First-principles data

Compound	Space group	experiment	Theory	Log moment slope with log volume	Hydrostatic bulk modulus [GPa]
Ce3Cu4Sn4	Immm, no. 71	-	r²SCAN	0.53	75.8
Ti5VIr6	Immm	-	r²SCAN	1.99	244
Sr4Fe3InO12	Im-3m, no. 229	-	r2SCAN+U	0.46	154
Heusler Co2MnGa	Fm-3m	-	r²SCAN	1.11	188
Ta4V2C3As3	C2/c, no. 15	-	r²SCAN	7.42	211
Sc6CoGa2	P-62m, no. 189	-	r²SCAN	0.49	76.5
Ba2AlIr3O12	R-3m, no. 166	-	r²SCAN	0.48	111
Ba12SrCa3	P4/mmm, no. 123	-	r²SCAN	0.32	9.9
BaRu2Ga3	Cmcm, no. 63	-	r²SCAN	11.9	94.4
Cr(PO4)F	C2/c	-	r2SCAN+U	0.75	81.5
Cr2GaC (chromium gallium carbide)	P6_3/mmc, no. 194	bulk modulus 188 GPa (powder, synchrotron XRD in a diamond anvil cell to 50 GPa)	r²SCAN	1.25	147
Y2ScFe9	R-3m	-	r²SCAN	0.77	110